Computed values

compound  space group  system  functional  result  lab value
ordered Mg0.5Zn0.5S0.5Se0.5  #156  at 1.5 GPa  DFT-PBEsol  mean atomic volume 22 A^3/atom  -
EuMgSi  P-62m  -  DFT-r2SCAN  largest atomic magnetic moment 6.78 Bohr magnetons; Js 1.15 T; Fermi-level spin polarization magnitude 96 %; min(E_non-FM) − EFM 21 meV per magnetic atom  EuMgSi (Pnma): ordered moment = 6.74 μB (for Eu, 5.5 K, neutron powder diffraction), saturation moment per atom = 2.3 μB (powder, 3 K, vibrating sample magnetometry)
ordered K0.5Na0.25Li0.25O  #5  -  DFT-r2SCAN  volumetric mass density 2.52 g/cm^3; energy above the convex hull of competing phases 59 meV per atom; atomisation energy per atom 3.20 eV/atom  -
L12 Ni3Ge  #221  -  DFT-r2SCAN  min. optical phonon freq. at Γ (imag. as negative) 170.3 1/cm  -
HfNiGe  F-43m  on the lattice of TiNiGe  vdW-DF2  net spin moment 0.0 μB/atom  -
SrSn2Sb2  #164  -  DFT-PBE  electronic DOS in a window of about ±0.2 eV centered on the Fermi energy 0.519 states/eV per atom  -
Ti2Ni2Sn  #136  -  DFT-r2SCAN  shear modulus μ 79.6 GPa; Young's modulus E 204 GPa  -
GeBi3SbTe7  #156  neutral tellurium vacancy (V_{Te}) (site 7 of 7), 36-atom cell  rVV10  average outward breathing displacement of the defect's nearest neighbours -0.213 Å; maximum host-atom displacement 0.221 Å  -